Simulation summary

Crystal & Space group & Case & Functional & Remark & Result & experimental value \\
\hline
CaYCu3 & Cmcm & - & r²SCAN & - & unscreened plasma energy of free electrons 4.28 eV; least unscreened plasma energy over polarisations 3.90 eV; lowest plasmon 11.58 eV; plasmonic quality −ε1/ε2 at 633 nm 1.3; sunlight absorbed by an opaque piece 30 %; daylight through a 10 nm film 46 % & - \\
Fe$_{2}$VB$_{4}$ & Immm, No. 71 & - & r²SCAN & - & density 6.13 g/cm³; energy above competing phases 3 meV/atom; cohesive energy 6.02 eV/atom; states at Fermi level 0.38 per eV per atom & - \\
Pd$_{2}$BaSi$_{2}$ & I4/mmm, No. 139 & - & r²SCAN & - & shear modulus 28 GPa; Young's modulus 73 GPa & - \\
Fe3Si & Fm-3m & - & r²SCAN & - & volume 11.1 Å³/atom & volume 11.34 Å³/atom (diffraction) \\
InHg$_{7}$S$_{6}$Cl$_{5}$ & P$\bar{1}$, No. 2 & - & MS2 & - & formation energy -0.47 eV/atom & - \\
NbRb$_{2}$Br$_{6}$ & Fm$\bar{3}$m, No. 225 & - & BEEF-vdW & - & formation energy -1.51 eV/atom & - \\
SnRbBr$_{2}$Cl & I4/mcm, No. 140 & - & r2SCAN+rVV10 shifted to the HSE06 gap & - & calculated onset above band gap 0.03 eV; onset of direct absorption at 10 per μm 2.35 eV; direct absorption at 589 nm 7.3 per μm; efficiency of an ideal solar cell 0.5 μm thick by direct absorption 31.6 % & - \\
Fr2AuCl4 & P4/mmm & - & r2SCAN+rVV10 & - & calculated least direct gap 0.87 eV; calculated band gap with spin-orbit coupling 0.82 eV & - \\
Y11Cu4In9 & Cmmm & - & r²SCAN & - & nearest neighbours (Y–Cu) 2.85 Å; nearest neighbours (Cu–In) 2.99 Å; nearest neighbours (Y–In) 3.17 Å & - \\
yttrium(III) sulfide & Fddd, No. 70 & - & MACE-MPA-0 (machine-learned potential) & - & lowest optical phonon at the zone centre (negative if imaginary) 51.87 cm⁻¹ & - \\
Nb$_{2}$Ba$_{4}$O$_{9}$ & P6$_{3}$/m, No. 176 & oxygen-site chlorine, 12i site at (0.11, 0.36, 0.61) & r2SCAN with HSE06 band edges & - & zero phonon line (hole capture at charge 0) 3.72 eV; relaxation energy (hole capture at charge 0) 1.02 eV; mean phonon energy (hole capture at charge 0) 65 meV; lower bound on the Huang Rhys factor (hole capture at charge 0) 15.6; emission peak if radiative (hole capture at charge 0) 2.70 eV & - \\
L12 InPt$_{3}$ & - & +0.8% isotropic strain within the (111) plane & HISS & - & volume 16.0 Å³/atom & unstrained InPt3 (Pm-3m): volume 15.86 Å³/atom (diffraction) \\
Cu$_{2}$PtNi & C2/m, No. 12 & - & r²SCAN & - & elastic constant (C11) 322 GPa; elastic constant (C12) 126 GPa; elastic constant (C13) 143 GPa; elastic constant (C22) 343 GPa; elastic constant (C23) 153 GPa; elastic constant (C33) 305 GPa & - \\
niobium gallium carbide MAX phase & - & - & BEEF-vdW & - & density of states within about 0.2 eV of the Fermi level 0.449 states/eV per atom & - \\
LiLa2NbO6 & P21/c & electrons & r2SCAN with spin–orbit coupling & - & Seebeck coefficient at 600 K (doping 1e+18 per cm³) -740 μV/K; Seebeck coefficient at 600 K (doping 1e+19 per cm³) -542 μV/K; Seebeck coefficient at 600 K (doping 1e+20 per cm³) -346 μV/K; Seebeck coefficient at 600 K (doping 1e+21 per cm³) -165 μV/K & - \\
perovskite-type RbNbO3 & Amm2 & - & r2SCAN shifted to the HSE06 gap & - & refractive index at long wavelengths 2.12; electronic permittivity 4.50; refractive index at 589 nm 2.19; birefringence at long wavelengths 0.116; birefringence at 589 nm 0.141; Abbe number 24 & - \\
AgIn5S8 & F-43m & Mg on In's site, site 4c at 0.25 0.25 0.25, in the growth that favours it most & r2SCAN with HSE06 band edges & further charges may be stable & formation energy with Fermi level in mid gap 0.54 eV & - \\
hexagonal Hf$_{3}$Al$_{3}$C$_{5}$(0001) on a cubic RbMnF$_{3}$(111) substrate & - & - & r2SCAN+rVV10 & this method failed a lab check: work of separation & work of separation 1.58 J/m² & - \\
Al$_{3}$IrHf$_{3}$Si$_{2}$ & P$\bar{6}$2m, No. 189 & (10$\bar{1}$0) face, 17.0 Å thick & r²SCAN & - & mean distance to the nearest neighbour 2.596 Å; distance between the film's outermost nuclei 15.72 Å; shortest distance between two atoms 2.506 Å & - \\
SnBa$_{3}$TeS$_{4}$ & Cmcm, No. 63 & barium-site potassium, 8f site at (0, 0.35, 0.02) & r2SCAN+rVV10 with HSE06 band edges & further charges may be stable & zero phonon line (electron capture at charge 0) 2.08 eV; relaxation energy (electron capture at charge 0) 0.83 eV; mean phonon energy (electron capture at charge 0) 12 meV; lower bound on the Huang Rhys factor (electron capture at charge 0) 70.1; classical barrier to nonradiative capture (electron capture at charge 0) 0.47 eV; emission peak if radiative (electron capture at charge 0) 1.25 eV & - \\
Mg2ZrAg & P4/mmm & - & r²SCAN & - & quadrupole coupling size (Zr) 4.42 MHz; highest NQR line (Zr) 1.18 MHz & - \\
germanium disulfide & I$\bar{4}$2d, No. 122 & - & AMSET without the carriers' screening of phonons (r2SCAN's bands fitted to HSE06's, with spin-orbit coupling) & - & mobility of electrons at 300 K by AMSET 24 cm²/(V s); peak power factor with electrons at 300 K by AMSET 6.0 μW/(cm K²); Seebeck coefficient with 10¹⁹ electrons per cm³ at 300 K by AMSET -361 μV/K; peak figure of merit with electrons at 300 K for an assumed lattice 0.16; mobility of electrons at 300 K by AMSET along the second-best axis 18 cm²/(V s); rate at which polar phonons scatter electrons in the pure crystal at 300 K 70.2 per ps & - \\
hexagonal dysprosia & - & dysprosium-site magnesium & HSE & further charges may be stable; 4f levels left out & transition level above valence band (+1/-1) 0.73 eV; transition level below conduction band (+1/-1) 5.02 eV & - \\
Ni4Pt & I4/m & - & r2SCAN with spin–orbit coupling & - & magnetic anisotropy constant -4.30 MJ/m³; magnetic anisotropy energy -0.39 meV per magnetic atom; spin magnetisation 0.70 T & - \\
Cr$_{5}$P$_{4}$O$_{16}$ & P$\bar{1}$, No. 2 & - & r2SCAN+U & - & free path beyond which half of the heat is carried at 300 K by the Boltzmann equation in r2SCAN+U 27.2 nm; share of the heat-carrying phonons' scattering that is by four-phonon collisions at 300 K by the Boltzmann equation in r2SCAN+U 19.3 % & - \\
Li$_{5}$PS & P4/mmm, No. 123 & - & SOGGA & - & elastic Debye temperature 660.7 K & - \\
Fm-3m SrO(100) on Fm-3m PbTe(100) & - & - & r2SCAN+rVV10 & - & work of separation 0.500 J/m²; shortest distance across 2.26 Å; interface dipole -1.11 eV & - \\
chalcanthite (CuSO$_{4}$·5H$_{2}$O) & - & - & r2SCAN+rVV10 & has imaginary modes; without LO-TO splitting & highest zone-center phonon 3600 cm-1 & - \\
Zr2Cu2Zn15 & R-3m & - & r²SCAN & - & states at the Fermi level per eV per atom of its element (Zr 4d) 1.05; states at the Fermi level per eV per atom of its element (Cu 3d) 0.067; states at the Fermi level per eV per atom of its element (Zn 3d) 0.007 & - \\
NbMoN & P4/nmm & +2% biaxial strain in the (001) plane & r2SCAN+rVV10 & - & density of states within about 0.2 eV of the Fermi level 0.335 states/eV per atom; energy relative to the unstrained cell 19.90 meV/atom; mean in-plane stress, positive in tension 12.42 GPa & - \\
Ti$_{2}$Sm$_{2}$O$_{5}$S$_{2}$ & I4/mmm, No. 139 & - & r²SCAN & - & electron effective mass 0.92 m_e & - \\
Ni$_{7}$Pt & P$\bar{6}$m2, No. 187 & uniaxial strain ε = +0.5% along [11$\bar{2}$0] & GGA-PBEsol & - & mean transverse strain -0.156 % & - \\